{"compound": "tetragonal Y₅Bi₄As", "space_group": "I4/mmm", "method": "HSE06", "theoretical band gap [eV]": 0.00}
{"compound": "monoclinic Sc₂IBr₂", "space_group": "C2/m", "method": "r²SCAN+rVV10", "hole mass (at 24° from [101]) [m_e]": 2.7, "hole mass (along b) [m_e]": 5.2, "hole mass (at 7° from [10−1]) [m_e]": 39}
{"compound": "tetragonal Ag₂CdGeS₄", "space_group": "I-42m", "system": "electrons in the conduction band", "method": "HSE06+SOC", "highest power factor over relaxation time (300 K) [×10¹⁰ W/(m K² s)]": 1.7, "highest power factor over relaxation time (600 K) [×10¹⁰ W/(m K² s)]": 4.7, "highest power factor over relaxation time (900 K) [×10¹⁰ W/(m K² s)]": 8.4}
{"compound": "amorphous SiO2", "system": "Si on O's site, mean over sites", "method": "HSE06", "remark": "this method missed its lab check; a learned potential made the glass; HSE06 spreads holes too much in silica", "vertical level above valence band (charge +2 to +1) [eV]": 4.79, "vertical level below conduction band (charge +2 to +1) [eV]": 2.70, "vertical level above valence band (charge +1 to +2) [eV]": 0.90, "vertical level below conduction band (charge +1 to +2) [eV]": 6.59, "vertical level above valence band (charge +1 to 0) [eV]": 5.34, "vertical level below conduction band (charge +1 to 0) [eV]": 2.15}
{"compound": "Hf2Fe3Ir", "space_group": "R-3m", "method": "r2SCAN", "states at the Fermi level per eV per atom of its element (Hf 5d)": 0.48, "states at the Fermi level per eV per atom of its element (Fe 3d)": 0.51, "states at the Fermi level per eV per atom of its element (Ir 5d)": 0.26}
{"compound": "triclinic ZnTaO₃F", "space_group": "P-1", "system": "electrons in the conduction band", "method": "r²SCAN+SOC", "highest power factor over relaxation time (300 K) [×10¹⁰ W/(m K² s)]": 9.8, "highest power factor over relaxation time (600 K) [×10¹⁰ W/(m K² s)]": 19, "highest power factor over relaxation time (900 K) [×10¹⁰ W/(m K² s)]": 27}
{"compound": "triclinic C₂₂H₁₆Cl₂N₆O₄", "space_group": "P-1", "method": "r²SCAN+rVV10 shifted to the HSE06 gap", "refractive index at 589 nm (at 27° from a)": 1.66, "refractive index at 589 nm (at 12° from c)": 1.99, "refractive index at 589 nm (at 37° from b)": 2.16}
{"compound": "parawollastonite (calcium metasilicate)", "system": "V_Ca center, crystallographic site 4e, x/a = 0.03, y/b = 0.12, z/c = 0.25", "method": "r²SCAN with HSE06 band edges", "emission width at 300 K (electron capture at charge -1) [eV]": 0.84}
{"compound": "rhombohedral FeTlO₃", "space_group": "R-3", "system": "[1-100]–[11-20] shear strain: +0.75%", "method": "PBEsol", "net moment [μB/atom]": 0.00}
{"compound": "monoclinic LiInSi₂O₆", "space_group": "C2/c", "method": "r2SCAN", "mean Bader basin volume (Li) [Å³]": 3.4, "mean Bader basin volume (In) [Å³]": 11.3, "mean Bader basin volume (Si) [Å³]": 2.8, "mean Bader basin volume (O) [Å³]": 15.4}
{"compound": "BaMgZn2Ga2", "space_group": "P-3m1", "method": "r2SCAN", "states at the Fermi level per eV per atom of its element (Ba 5d)": 0.84, "states at the Fermi level per eV per atom of its element (Zn 3d)": 0.013, "states at the Fermi level per eV per atom of its element (Ga 4s)": 0.019, "states at the Fermi level per eV per atom of its element (Ga 4p)": 0.61}
{"compound": "monoclinic calcium metavanadate", "space_group": "C2/m", "system": "-4.5% biaxial strain parallel to (001)", "expt.": "CaV2O6 (C2/m): a = 10.049, b = 3.671, c = 7.033 Å (powder XRD, on the paper's own axes)", "method": "r2SCAN", "remark": "doubtful: two programs disagree under PBEsol", "lattice constant a [Å]": 9.654}
{"compound": "trigonal HfV₂C₂N", "space_group": "P3m1", "method": "PBEsol", "resistivity times mean free path, ρλ (in the basal plane) [10⁻¹⁶ Ω m²]": 11.62, "resistivity times mean free path, ρλ (along c) [10⁻¹⁶ Ω m²]": 40.05, "Poisson's ratio (Hill average)": 0.229, "longitudinal speed of sound in a polycrystal [km/s]": 7.745, "transverse speed of sound in a polycrystal [km/s]": 4.591, "elastic Debye temperature [K]": 708.2}
{"compound": "rhombohedral V₃MoO₆", "space_group": "R3", "method": "HSE06, on the structure from r²SCAN+U, of the electrons alone, at long wavelengths", "birefringence": 0.139, "refractive index": 2.557}
{"compound": "tetragonal Na₂YbGeO₄", "space_group": "I-42m", "method": "r2SCAN", "mean phonon frequency (Na) [cm-1]": 211, "mean phonon frequency (Yb) [cm-1]": 108, "mean phonon frequency (Ge) [cm-1]": 280, "mean phonon frequency (O) [cm-1]": 415}
{"compound": "RaRuO3", "space_group": "Pm-3m", "method": "r2SCAN", "volume [Å³/atom]": 13.5}